Within r2SCAN+rVV10, Ca2SnS4 (P21/m) is found to have a volumetric mass density of 2.80 g/cm^3, an E_compound − E_competing phases of 246 meV per atom and a cohesion energy of 4.28 eV atom⁻¹. Experiment gives Ca2SnS4 (orthorhombic, Pnma) a density of 2.9256 g/cm³ (calculated from X-ray cell).
CaTiP2O6 (P-3m1) was studied in r2SCAN+U, where its volumetric mass density equals 2.81 g/cm^3 and its E_compound − E_competing phases equals 334 meV per atom.
Within DFT-r2SCAN, AgGa2AsSe2 (I-4m2) is found to have a volumetric mass density of 5.49 g/cm^3, an E_compound − E_competing phases of 23 meV per atom and a cohesion energy of 3.23 eV atom⁻¹.
VRu2B (Cmcm) was studied in DFT-r2SCAN, where its volumetric mass density equals 9.57 g/cm^3, its E_compound − E_competing phases equals 89 meV per atom, its cohesion energy equals 6.23 eV atom⁻¹ and its DOS at EF equals 0.87 per eV per atom.
ScInSe₂ (R-3m) was studied in DFT-r2SCAN, where its volumetric mass density equals 5.17 g/cm^3 and its cohesion energy equals 4.23 eV atom⁻¹.
Within DFT-r2SCAN, PdCd₂ (P-3m1) is found to have a volumetric mass density of 9.797 g/cm^3, an avg. NN distance rNN of 2.789 angstrom, a cell length a of 3.048 angstrom, a unit-cell parameter c of 6.978 angstrom and an avg. NN distance at the Cd site (12 neighbors) of 3.017 angstrom.
Within r2SCAN+rVV10, Hg₂(HF)(OH)₂F₂ (P2₁) is found to have a volumetric mass density of 6.90 g/cm^3, an E_compound − E_competing phases of 40 meV per atom and a cohesion energy of 2.94 eV atom⁻¹.
Within DFT-r2SCAN, GdZnGa (P6₃/mmc) is found to have a volumetric mass density of 7.92 g/cm^3, an E_compound − E_competing phases of 19 meV per atom, a cohesion energy of 3.39 eV atom⁻¹ and a DOS at EF of 0.52 per eV per atom.
defect chalcopyrite MgGa₂Se₄ was studied in DFT-r2SCAN, where its volumetric mass density equals 4.444 g/cm^3, its avg. NN distance rNN equals 2.443 angstrom, its cell length a equals 5.760 angstrom, its unit-cell parameter c equals 10.80 angstrom and its avg. NN distance at the Ga site (4 neighbors) equals 2.420 angstrom. As measured, MgGa2Se4 (I-4) has a = 5.7, c = 10.726 Å (defect chalcopyrite-like, tetragonal, single crystal, 300 K, single-crystal XRD).
Within HSE06+D3, Bi4SeSTe4 (C2/m) (C2/m order with 67% unlike pairs) is found to have a volumetric mass density of 7.454 g/cm^3, an avg. NN distance rNN of 2.907 angstrom, a cell length a of 14.78 angstrom, a b-axis length of 8.554 angstrom, a unit-cell parameter c of 11.50 angstrom and a β (conventional cell) of 116.7 degrees.
Within DFT-PBEsol, Ba₂SnS₃ (P-3m1) is found to have a volumetric mass density of 4.647 g/cm^3, an avg. NN distance rNN of 3.054 angstrom, a cell length a of 4.364 angstrom, a unit-cell parameter c of 10.61 angstrom and an avg. NN distance at the Ba site (6 neighbors) of 3.126 angstrom.
Within r2SCAN+U, PrCuO₃ (R-3c) is found to have a volumetric mass density of 7.39 g/cm^3 and an E_compound − E_competing phases of 24 meV per atom.
Fe₃ScO₆ (C2/c) was studied in DFT-HSE06, where its volumetric mass density equals 4.55 g/cm^3 and its E_compound − E_competing phases equals 54 meV per atom.
Within DFT-PBEsol, Sr₃Ga₃Ge₂NbO₁₄ (P321) is found to have a volumetric mass density of 5.01 g/cm^3 and an E_compound − E_competing phases of -13 meV per atom.
Mn₅Co₂₄ (I-43m) was studied in DFT-r2SCAN, where its volumetric mass density equals 8.56 g/cm^3, its cohesion energy equals 4.50 eV atom⁻¹ and its DOS at EF equals 0.77 per eV per atom.
Within r2SCAN+rVV10, Y(OH)₂Cl (P2₁/m) is found to have a volumetric mass density of 3.76 g/cm^3, an E_compound − E_competing phases of -57 meV per atom and a cohesion energy of 5.03 eV atom⁻¹.
Within DFT-r2SCAN, Mo2AlC MAX phase (P63/mmc) is found to have a volumetric mass density of 7.26 g/cm^3, an E_compound − E_competing phases of 65 meV per atom, a cohesion energy of 5.79 eV atom⁻¹ and a DOS at EF of 0.43 per eV per atom.
Mn₂NiAu (I4/mmm) was studied in DFT-r2SCAN, where its volumetric mass density equals 10.57 g/cm^3, its E_compound − E_competing phases equals 99 meV per atom, its cohesion energy equals 3.85 eV atom⁻¹ and its DOS at EF equals 0.30 per eV per atom.
CsSc₃O₅ (Pmmm) was studied in DFT-PBEsol, where its volumetric mass density equals 4.44 g/cm^3 and its E_compound − E_competing phases equals 45 meV per atom.
amorphous Ti₅₀Zr₃₁B₁₉ was studied in DFT-r2SCAN (remark: a learned potential made the glass), where its gravimetric density equals 5.343 g/cm^3 and its ΔEf equals -0.098 eV atom⁻¹.
Within DFT-PBEsol, alpha-WB (I4₁/amd) is found to have a volumetric mass density of 15.76 g/cm^3, an E_compound − E_competing phases of -81 meV per atom and a DOS at EF of 0.30 per eV per atom. In the lab, WB (I41/amd) shows a density of 15.5 g/cm³ (tetragonal).
Within DFT-r2SCAN, Li2AcAlS4 (Ama2) is found to have a volumetric mass density of 3.81 g/cm^3, an E_compound − E_competing phases of 28 meV per atom and a cohesion energy of 4.55 eV atom⁻¹.
Within DFT-r2SCAN, chalcopyrite CuAlS2 (I-42d) is found to have a volumetric mass density of 3.50 g/cm^3, an E_compound − E_competing phases of -62 meV per atom and a cohesion energy of 4.32 eV atom⁻¹. When it is measured, the density is 3.47 g/cm³ (chalcopyrite).
Within DFT-r2SCAN, PdSc₂O₄ (P2₁/c) is found to have a volumetric mass density of 5.33 g/cm^3, an E_compound − E_competing phases of 67 meV per atom and a cohesion energy of 6.22 eV atom⁻¹.